When RbTl2SeF (space group P21/m) is calculated with r2SCAN+rVV10, the electron mass (along b) is 0.31 m_e, the electron mass (at 8° from a) is 0.47 m_e and the electron mass (at 8° from the normal to the ab plane) is 0.77 m_e.
We ran r2SCAN+rVV10 with HSE06 band edges on Fm-3m Rh(111) on Pnma YAlO3(110), fit 3 (remark: this method failed a lab check: a barrier's change between two metals on one substrate) and found that its electron barrier is 3.92 eV and its hole barrier is 3.43 eV.
When HgBe5S3Se3 (space group P3m1) is calculated with DFT (r2SCAN), the lowest optical phonon at the zone centre (negative if imaginary) is 28.40 cm⁻¹.
We ran Hartree-Fock+SOC on SrPb3S4 (space group R-3m) (-1% uniaxial strain along [1-100]) and found that its volume is 29.5 Å³ per atom.
We ran r2SCAN+rVV10 on Sr2AgAs (space group Fm-3m) and found that its volume is 27.5 Å³ per atom.
We ran DFT (r2SCAN) on BaSc2As2O (space group P4/mmm) and found that its bulk modulus is 66 GPa.
We ran r2SCAN50 on Li2ZnTi3O8 (space group P213) ((001) biaxial strain, ε = -1.6%) and found that its calculated smallest direct gap is 8.438 eV.
When Li2ScHfN3 (space group P21/m) is calculated with DFT (r2SCAN), the shear modulus is 133 GPa and the Young's modulus is 312 GPa.
When electrons in the conduction band of Cu2HgSiTe2Se2 (space group C2) is calculated with HSE06+SOC, the Seebeck coefficient at 300 K (doping 1e+18 per cm³) is -223 μV/K, the Seebeck coefficient at 300 K (doping 1e+19 per cm³) is -101 μV/K and the Seebeck coefficient at 300 K (doping 1e+20 per cm³) is -56 μV/K.
We ran hybrid DFT (HSE06) on the N_i defect in amorphous In–Ga–Zn–O (14.3 at.% In, 14.3 at.% Ga, 14.3 at.% Zn and 57.1 at.% O) (remark: this method missed its lab check; a learned potential made the glass) and found that its standard deviation over sites of the vertical level above valence band (charge 0 to +1) is 0.24 eV, its standard deviation over sites of the vertical level above valence band (charge -1 to 0) is 0.34 eV, its standard deviation over sites of the vertical level above valence band (charge -2 to -1) is 0.35 eV and its standard deviation over sites of the vertical level above valence band (charge -3 to -2) is 0.33 eV.
When Li4Al3NbO8 (space group P63/mmc) is calculated with DFT (r2SCAN), the shear modulus is 106 GPa and the Young's modulus is 259 GPa.
When RbAgH3 (space group I4/mmm) (in the KAgH3 lattice) is calculated with hybrid DFT (HSE06), the lowest optical phonon at the zone centre (negative if imaginary) is 66.89 cm⁻¹.
When Tl4PbTe3 (space group I4/mcm) is calculated with revPBE, the calculated band gap is 0.26 eV. Experimentally, Tl4PbTe3 (I4/mcm) has a band gap of 0.19 eV (tetragonal, single crystal, ellipsometry / UV-vis diffuse reflectance).
We ran DFT (LDA) on LaCrC2 (space group Amm2) (under 8 GPa pressure) and found that its volume is 13.1 Å³ per atom.
We ran HSE12s on TaNbSi2C4 (space group P3m1) ((10-10) biaxial strain, ε = -3%) (remark: doubtful) and found that its density of states within about 0.2 eV of the Fermi level is 0.276 states/eV per atom.
We ran r2SCAN+rVV10 on Pb3SI3Br (space group P21/m) and found that its electron density of states mass is 0.52 m_e, its effective density of conduction states at 300 K is 9.5e+18 per cm³, its distance to the next conduction band is 0.33 eV, its hole mass is 1.3 m_e, its hole density of states mass is 1.2 m_e and its effective density of valence states at 300 K is 3.4e+19 per cm³.
We ran r2SCAN+rVV10 on Cu(001) on a CdF2(111) substrate (remark: this method failed a lab check: a work of adhesion's change between two substrates) and found that its work of separation is 0.840 J/m², its work of adhesion (at most twice the metal's surface energy) is 0.835 J/m² and its contact angle is 126 degrees.
We ran DFT (r2SCAN) on HfTiZnIn (space group P4mm) (+2.4% equibiaxial strain in (001), other strain components zero) (remark: doubtful: differences from other cells or methods may come from unequal k-meshes, smearings or other settings) and found that its lowest optical phonon at the zone centre (negative if imaginary) is 88.57 cm⁻¹.
We ran DFT (r2SCAN) on Sr2NiZn7 (space group P-4m2) and found that its interband ε2 (3 eV) is 6.8 and its interband ε2 (5 eV) is 4.6.
When a (210)-oriented surface of PdAs2 (palladium diarsenide) (space group Pa-3) is calculated with r2SCAN+rVV10, the surface energy is 1.35 J/m².
We ran DFT (r2SCAN) on monoclinic nickel diphosphide (space group C2/c) and found that its electron Frohlich coupling is 0.052, its electron polaron binding is 1.9 meV, its electron polaron mass is 0.18 m_e, its hole Frohlich coupling is 0.107, its hole polaron binding is 3.9 meV and its hole polaron mass is 0.51 m_e.
We ran r2SCAN+rVV10 on NpO2Br (space group P21/m) and found that its layer thickness between outermost nuclei is 7.49 Å, its layer strain when freed is 0.0 %, its layer spacing in the crystal is 10.08 Å and its shortest contact between layers is 3.84 Å.
We ran DFT (r2SCAN) on orthorhombic lanthanum dititanate (space group Cmc21) and found that its powder d is 6.51 pm/V, its largest d with pump and harmonic polarised alike is 10.8 pm/V and its Miller ratio is 0.091 pm/V.
When SrCo2Si (space group R-3m) is calculated with DFT (r2SCAN), the shear modulus is 37.2 GPa, the Young's modulus is 97.4 GPa, the Poisson ratio is 0.31, the density is 5.00 g/cm³, the hydrostatic bulk modulus is 80.2 GPa and the universal anisotropy index is 6.8.
We ran r2SCAN+rVV10 on CsYBeTe3 (space group Cmcm) and found that its volume is 34.6 Å³ per atom.
When MnCuAuZn (space group F-43m) is calculated with DFT (r2SCAN), the electrons per atom (filled shells, Mn 3d) is 5.6, the band centre from the Fermi level (filled shells, Mn 3d) is -3.31 eV, the electrons per atom (filled shells, Cu 3d) is 9.8, the band centre from the Fermi level (filled shells, Cu 3d) is -3.08 eV, the electrons per atom (filled shells, Au 5d) is 9.7 and the band centre from the Fermi level (filled shells, Au 5d) is -5.46 eV.
When Rb2ZrF6 (rubidium hexafluorozirconate) (space group P-3m1) is calculated with r2SCANh, the volume is 17.2 Å³ per atom. In the lab, it shows a volume of 17.60 Å³/atom (diffraction).
When CsLiThO3 (space group Cmcm) is calculated with DFT (r2SCAN), the energy above hull is 10 meV/atom, the cohesive energy is 5.67 eV/atom, the density is 6.24 g/cm³ and the formation energy with spin-orbit coupling is -2.883 eV/atom.
When TlMn3O8 (space group C2/m) is calculated with r2SCAN+U, the states at Fermi level with spin-orbit coupling is 0.26 per eV per atom.
When InHTe (space group C2/m) is calculated with r2SCAN+rVV10, the energy above hull is 21 meV/atom, the cohesive energy is 2.77 eV/atom, the density is 4.66 g/cm³ and the formation energy with spin-orbit coupling is -0.270 eV/atom.
We ran r2SCAN+rVV10 on the 189Os Mössbauer spectrum of NaOsH2Cl8 (space group C2/m) and found that its isomer shift against a source of ¹⁸⁹Ir (Os) is 0.13 mm/s.
We ran r2SCAN+U on Ba2Mn(PO4)2 (space group P21/c) and found that its nearest neighbours (P–O) is 1.52 Å, its nearest neighbours (Mn–O) is 2.13 Å and its nearest neighbours (Ba–O) is 2.68 Å.